crystal, symmetry, theory, result, lab value
Ba2YPaO6, Fm-3m, r2SCAN+rVV10, lowest optical phonon frequency ω_opt(Γ) -155 cm⁻¹; wavenumber of the highest vibrational mode at the Brillouin zone center with TO–LO splitting 793 cm⁻¹, -
BaHgO2, P-31m, HSEsol, cell volume per atom 20.8 Å^3/atom, BaHgO2 (P6322): volume 20.59 Å³/atom (diffraction)